Calculated properties

| Compound | Space group | Method | Theoretical VBM–CBM gap [eV] | measured |
|---|---|---|---|---|
| zinc-blende indium phosphide | - | LDA | 0.40 | band gap 1.42 eV (zincblende) |
| rhombohedral MgPbSe2 | No. 166 | HSE06 | 1.21 | - |
| rhombohedral ordered Sc0.5Ga0.5N | No. 166 | HSE06 | 2.65 | - |
| orthorhombic ThAsBr | No. 59 | r²SCAN+rVV10 | 1.33 | - |